First-principles data

formula & symmetry & functional & remark & top zone-centre optical mode [cm^-1] & observed \\
\hline
Ge$_{9}$Si$_{5}$ & #160 & DFT (PBEsol) & without LO-TO splitting & 467 & - \\
InAl$_{2}$Y$_{6}$Li$_{3}$ & #71 & PET-OMat-S (machine-learned potential) & without LO-TO splitting & 318 & - \\
Al$_{2}$In$_{3}$As$_{2}$Sb$_{3}$ & #44 & DFT (PBEsol) & without LO-TO splitting & 327 & - \\
Ra2MnTiO5 & Ima2 & r²SCAN+U & without LO-TO splitting & 738 & - \\
Hf$_{2}$C & #164 & DFT (PBEsol) & without LO-TO splitting & 579 & - \\
Hg$_{2}$AsI$_{2}$ & #2 & HSE06+D3(BJ) & without LO-TO splitting & 256 & - \\
rocksalt manganous oxide & - & vdW-DF-cx & without LO-TO splitting & 282 & highest zone-centre phonon 267.8 cm⁻¹ (rock salt, paramagnetic, single crystal, 300 K, inelastic neutron scattering) \\
CaScCu2Ge2 & P-3m1 & HSE12 & without LO-TO splitting & 249 & - \\
RuSi$_{4}$P$_{4}$ & #1 & MACE-MPA-0 (machine-learned potential) & without LO-TO splitting & 436 & - \\
ZnPSeS$_{2}$ & #12 & r²SCAN+rVV10 & without LO-TO splitting & 561 & - \\
NaCs$_{3}$Fr$_{2}$H$_{6}$ & #8 & hybrid DFT (HSE06) & without LO-TO splitting & 757 & - \\
NbIr2Al & Fm-3m & PET-OMAD-S (machine-learned potential) & without LO-TO splitting & 274 & - \\